Compound & Symmetry & System & Functional & Result & observed \\
\hline
SrFe3O(PO4)3 & P21/m & (001) surface, ending in O over O and 2 O, from the bulk band edges & r2SCAN+U & surface ionization energy 8.60 eV & - \\
Pt7Ni2 & P-31m & - & DFT (r2SCAN) & states at Fermi level with spin-orbit coupling 0.72 per eV per atom; cohesive energy with spin-orbit coupling 5.10 eV/atom & - \\
C40 CrSi2 & - & -1.5% biaxial strain in the (0001) plane & DFT-PBEsol & lowest optical phonon at the zone centre (negative if imaginary) 208.3 cm⁻¹; mean lattice thermal conductivity at 300 K 30.54 W/(m K); lattice thermal conductivity across the c axis at 300 K 29.53 W/(m K); lattice thermal conductivity along the c axis at 300 K 32.56 W/(m K); mean lattice thermal conductivity at 300 K with a single isotope of each element 32.69 W/(m K) & unstrained CrSi2 (P6222): thermal conductivity 10.6 W/(m K) (293 K), thermal conductivity 10.5 W/(m K) (single crystal, in the basal plane, 300 K, less the electrons' part), thermal conductivity 14.5 W/(m K) (single crystal, along c, 300 K, less the electrons' part) \\
ZnCoAs & P4/nmm & - & DFT (r2SCAN) & states at the Fermi level per eV per atom of its element (Co 3d) 0.65; states at the Fermi level per eV per atom of its element (Zn 3d) 0.011; states at the Fermi level per eV per atom of its element (As 4s) 0.022; states at the Fermi level per eV per atom of its element (As 4p) 0.27 & - \\